Calculated properties

Q: What does GGA-PBE give for C15 LaIr$_2$?
A: The theoretical density is 15.00 g/cc, the energy relative to the most stable decomposition products is -115 meV atom⁻¹, the cohesion energy is 7.01 eV/atom and the DOS at the Fermi level is 0.37 per eV per atom.

Task: estimate the r²SCAN+rVV10 result for SrAl$_2$Se$_4$ [Cccm, no. 66].
Answer: theoretical density 4.09 g/cc, energy relative to the most stable decomposition products -78 meV atom⁻¹ and cohesion energy 4.36 eV/atom

Task: estimate the GGA-PBEsol result for B2 YRh.
Answer: electron-phonon resistivity at 300 K 7.3 uOhm cm

Task: estimate the LDA result for RhTe$_3$ [C2/m, no. 12].
Answer: enthalpy of formation -0.31 eV/atom

Q: What does LDA give for rocksalt LaTe?
A: The C44 is 7.72 GPa and the isotropic Poisson ratio (VRH) is 0.337.

Task: estimate the GGA-PBEsol result for KF [Fm-3m] (at 5 GPa).
Answer: average volume per atom 16.6 Å³ per atom
In experiments on KF (Fm-3m) at ambient pressure, the volume is 19.11 Å³/atom (diffraction).

Q: What does HSE06@PBE give for MgZnO$_2$ [P4/mmm, no. 123] (+0.75% biaxial strain in the (001) plane)?
A: The calculated electronic band gap is 3.39 eV.
When Mg0.5Zn0.5O (alloy) is measured, the band gap is 4.5 eV (film).

Task: estimate the r²SCAN result for LiDyTi$_2$O$_6$ [Pmn2$_1$, no. 31].
Answer: theoretical density 5.58 g/cc

Task: estimate the PET-OMAD-S (machine-learned potential) result for CrB-type VB (remark: without LO-TO splitting).
Answer: top zone-centre optical mode 779 cm-1

Q: What does PBE+D3(BJ) give for a sheet of TiVS4 [P2/m] (2 layers)?
A: The cleaving energy is 0.61 J/m2.

Task: estimate the GGA-PBEsol result for B2AsN [P-4m2].
Answer: softest optical mode frequency at q = 0 (negative if unstable) 306.1 cm-1

Task: estimate the r²SCAN result for Mg3Pd4Pt2Cu3 [Pmmm] (no spin).
Answer: calculated electronic band gap 0.00 eV

Q: What does r²SCAN give for Ti$_3$VAl$_2$C$_2$ [P3m1, no. 156]?
A: The bulk modulus K is 154 GPa.

Task: estimate the GGA-PBEsol result for antiperovskite Sc$_3$InB [Pm$\bar{3}$m, no. 221].
Answer: softest optical mode frequency at q = 0 (negative if unstable) 116.6 cm-1, electron-phonon coupling constant λ 0.720 and mean free path of electrons at room temperature 2.196 nm

Task: estimate the HSE result for La$_2$GaAlO$_6$ [R$\bar{3}$, no. 148].
Answer: calculated electronic band gap 5.89 eV

Task: estimate the PET-OMAD-S+D3(BJ) (machine-learned potential) result for rocksalt ZnO [Fm$\bar{3}$m, no. 225].
Answer: average volume per atom 9.5 Å³ per atom
Experiment gives ZnO (P63mc) a volume of 11.90 Å³/atom (298 K, diffraction).

Task: estimate the PET-MAD-S 1.6 (machine-learned potential) result for NaN3 [R-3m].
Answer: enthalpy of formation -0.18 eV/atom
When it is measured, the formation enthalpy is 21.25 kJ/mol (298 K).

Task: estimate the GGA-PBEsol result for rock-salt TiC [Fm-3m] (+1.6% biaxial strain in the (110) plane).
Answer: electron-phonon resistivity at 300 K 13.4 uOhm cm
In experiments on unstrained TiC (NaCl type, Fm-3m), the resistivity is 50 μΩ cm.

Q: What does r²SCAN+rVV10 give for Sn2TeO7 [P-1]?
A: The magnetic moment per atom is 0.00 μ_B/atom.

Q: What does HSE (32% exact exchange) with Kumagai-Oba charge correction give for the O point defect in the Al$_{26}$Ga$_{22}$N$_{48}$ host?
A: The energy depth of the (+/−) defect level is 0.299 eV and the effective U is -0.267 eV.

Q: What does PBE+D3 give for B3 AlAs?
A: The hole effective mass (harmonic mean over directions) is 0.232 m0.

Task: estimate the r²SCAN result for Li$_2$EuSn [Fm$\bar{3}$m, no. 225].
Answer: magnetic moment per atom 1.75 μ_B/atom

Q: What does HSEsol give for Cs$_2$HfF$_6$ [P$\bar{3}$m1, no. 164]?
A: The calculated electronic band gap is 9.53 eV.

Task: estimate the PBE+D3(BJ) result for an ultrathin sheet of VPtSSe$_3$ [Pm, no. 6] (2 layers).
Answer: cleaving energy 0.62 J/m2